When F-43m ZnSe(110) on I-42d CuAlS2(101) is calculated with r2SCAN+rVV10, the interfacial work of separation is 0.665 J/m^2, the smallest cross-interface atomic separation is 2.37 Å and the interface dipole potential step ΔV is -0.601 eV.
We ran MACE-MPA-0 (machine-learned potential) on tetragonal LaAgZnGa2 (I-4m2, no. 119) and found that its softest optical mode frequency at q = 0 (negative if unstable) is 39.84 cm⁻¹.
When tetragonal Ti2Ni2PdPtAl2 (P-4m2, no. 115) is calculated with r2SCAN, the magnitude of CQ(Pd) is 5.74 MHz, the highest Pd NQR frequency is 1.72 MHz, the electric field gradient (EFG) Vzz at aluminum nuclei is -0.06 ×10²¹ V/m², the magnitude of CQ(Al) is 0.221 MHz and the highest Al NQR frequency is 0.059 MHz.
When orthorhombic CuMgCoO4 (Imma, no. 74) is calculated with r2SCAN+U, the bulk elastic modulus is 192 GPa.
We ran r2SCAN on TaAu3 (Pmmn) and found that its unscreened Drude plasma frequency ħω_p is 3.29 eV, its smallest eigenvalue of the unscreened plasma frequency tensor is 2.68 eV, its lowest plasmon frequency is 12.46 eV, its opaque-surface solar absorptance α_sol is 46 %, its luminous transmittance of a 10 nm thick film is 24 % and its bandwidth of hyperbolic dispersion is 0.00 eV.
We ran the study of doping limits (r2SCAN, against HSE06's band edges) on orthorhombic lithium thioantimonate (Pmn2_1, no. 31) and found that its CBM energy minus n-type Fermi-level pinning energy is 0.349 eV and its EF − EV at the p-type doping limit is 1.06 eV.
We ran r2SCAN on tetragonal CoGa4Al (I4/mcm, no. 140) and found that its formation enthalpy is -0.14 eV/atom.
We ran r2SCAN on rhombohedral LaScPd2 (R-3m, no. 166) and found that its ωp is 3.89 eV, its rms electron group velocity at EF is 4.17 ×10⁵ m/s, its electrical resistivity times electron MFP is 14.3 ×10⁻¹⁶ Ω m², its lowest free-carrier plasma energy is 3.27 eV, its plasma frequency along the direction where it is highest is 4.17 eV and its resistivity × MFP along the best axis is 12.7 ×10⁻¹⁶ Ω m².
When monoclinic La2AgP2O (C2/m, no. 12) (at 600 K) is calculated with r2SCAN, the median velocity of phonons carrying heat along the best-conducting direction is 1.9 km s⁻¹ and the median τph (heat carriers, highest-κ direction) is 4.5 ps.
When orthorhombic La4InSnO (Cmcm, no. 63) is calculated with r2SCAN, the resistivity × MFP, worst axis is 38.2 ×10⁻¹⁶ Ω m² and the current spin polarisation P is -1 %.
When rhombohedral lanthanum fluoride selenide (R-3m, no. 166) is calculated with r2SCAN, the ρ_calc is 5.189 g cm⁻³, the mean distance to the closest neighbouring atom is 2.749 Å, the a is 4.329 Å, the unit-cell parameter c is 28.03 Å and the average distance from the Se site to its 4 nearest neighbors is 3.000 Å.
When orthorhombic Nb4Au (Fmmm, no. 69) is calculated with r2SCAN, the C11 is 218 GPa, the C12 is 141 GPa, the C13 is 154 GPa, the C22 is 237 GPa, the C23 is 149 GPa and the C33 is 263 GPa.
We ran r2SCAN on tetragonal Ta4ZnSi (P4/mcc, no. 124) and found that its volume-normalized absorption cross section of a small nanosphere in water (400–700 nm) is 12 μm²/μm³ and its volume-normalized absorption cross section of a small nanosphere in water (700–1350 nm) is 4.5 μm²/μm³.
When GeSb2Se4 (R-3m) is calculated with HSE06 + spin-orbit coupling, the Seebeck coefficient at zero doping and 300 K with 1/τ(E) ∝ DOS(E) is -79 uV/K, the Seebeck coefficient at zero doping and 600 K with 1/τ(E) ∝ DOS(E) is -45 uV/K and the Seebeck coefficient at zero doping and 900 K with 1/τ(E) ∝ DOS(E) is -52 uV/K.
We ran r2SCAN+U on monoclinic Fe2Ge3O8 (C2/m, no. 12) and found that its b-axis hole effective mass is 4.8 m_e.
We ran r2SCAN on Ba4Mg(CN2)4F2 (P21/c) and found that its 5p orbital population per Ba atom (occupied states) is 5.9, its occupied Ba 5p band center relative to the valence band maximum is -11.61 eV, its 2p orbital population per C atom (occupied states) is 2.0, its occupied C 2p band center relative to the valence band maximum is -4.79 eV, its 2p orbital population per N atom (occupied states) is 4.1 and its occupied N 2p band center relative to the valence band maximum is -3.03 eV.
We ran r2SCAN on trigonal chromium(III) selenide (P-31c, no. 163) and found that its shear modulus μ is 42.2 GPa, its Young modulus is 103 GPa, its Poisson's ratio σ is 0.22, its ρ_calc is 5.53 g cm⁻³, its bulk modulus B is 61.7 GPa and its universal anisotropy index A^U is 0.11. In experiments on Cr2Se3 (M (monoclinic, I2/m), C2/m), the density is 5.84 g/cm³ (X-ray density).
We ran vdW-DF2 on nitrogen incorporated on the oxygen sublattice in rhombohedral Hf2Zr2C3O (R-3m, no. 166) (1 in 4) and found that its D(E) averaged from about 0.4 eV below to about 0.4 eV above EF is 0.275 states/eV per atom.
When tetragonal BaLa2Y2O7 (P4_2/mnm, no. 136) is calculated with HSE06, the magnetic moment is 0.00 μB per atom.
We ran PET-OMat-S (machine-learned potential) on trigonal Fe2CoIr6 (P-31m, no. 162) and found that its softest optical mode frequency at q = 0 (negative if unstable) is 81.02 cm⁻¹.
We ran r2SCAN on Sc2MgIr4Ga (P4/mmm) and found that its formation enthalpy is -0.83 eV/atom.
We ran r2SCAN+rVV10 on In(SeH)Se (Pc) and found that its E_exf is 14.5 meV/Å², its E_exf is 51 meV per atom, its vacuum level difference between the two sides of the monolayer is 0.35 eV, its monolayer thickness between outermost atomic centers is 3.77 Å and its monolayer strain on release from the crystal is 0.0 %.
When arsenic on the zinc site in leiteite zinc metaarsenite (in the growth that favours it most) is calculated with r2SCAN+rVV10 with HSE06 band edges (remark: further charges may be stable), the formation energy at the VBM for charge state +1 is -0.63 eV, the formation energy at the VBM for charge state 0 is 2.38 eV and the formation energy at the VBM for charge state -1 is 5.71 eV.
When Sr2MgGe2O7 (P-421m) is calculated with r2SCAN, the static dielectric constant κ is 8.8. Experiment gives Sr2MgGe2O7 (P-421m) a static permittivity of 8.56 (polycrystal, microwave dielectric measurement).
We ran r2SCAN on PdAg2S (Cmcm) and found that its C11 is 142 GPa, its C12 is 94.3 GPa, its C13 is 62.9 GPa, its C22 is 128 GPa, its C23 is 73.7 GPa and its C33 is 82.2 GPa.
We ran r2SCAN on Cu2HgIn2S5 (C2221) and found that its mean atomic volume is 22.1 Å³ per atom.
We ran r2SCAN+rVV10 on Rb3Dy3US8 (R-3m) and found that its separation of the two highest valence bands in the VBM spin channel is 0.06 eV.
When S vacancy in MoSeS (P-6m2) (in the growth that favours it most) is calculated with r2SCAN+rVV10 with HSE06 band edges, the formation energy at the VBM for charge state 0 is 1.90 eV, the formation energy at the VBM for charge state -1 is 2.67 eV and the formation energy at the VBM for charge state -2 is 4.06 eV.
We ran r2SCAN on LaMgH5 (Cmcm) and found that its Bader volume averaged over La sites is 20.0 Å^3, its Bader volume averaged over Mg sites is 5.2 Å^3 and its Bader volume averaged over H sites is 8.8 Å^3.
We ran r2SCAN+rVV10 on a (011)-oriented surface of monoclinic TlNbSe3 (P2_1/c, no. 14) and found that its E_surf is 0.35 J/m^2.
We ran HSE06 on monoclinic terbium metaborate (C2, no. 5) (remark: 4f levels left out) and found that its calculated band gap is 6.73 eV.
We ran r2SCAN with HSE06 band edges on fluorine incorporated on the oxygen sublattice in monoclinic Sr3MoO6 (P2_1/c, no. 14) (site 4e at 0.4 0.24 0.06) (remark: further charges may be stable) and found that its zero-phonon line energy E_ZPL for capture of a hole by the defect with charge 0 is 2.93 eV, its Franck–Condon relaxation energy on hole trapping by the 0 charge state is 0.92 eV, its mean phonon energy Eph for capture of a hole by the 0 charge state is 77 meV, its Huang–Rhys factor (lower bound) for hole capture in the 0 charge state is 11.9, its classical hole capture barrier (q = 0) is 1.10 eV and its free-to-bound emission peak (radiative hole capture, initial q = 0) is 2.01 eV.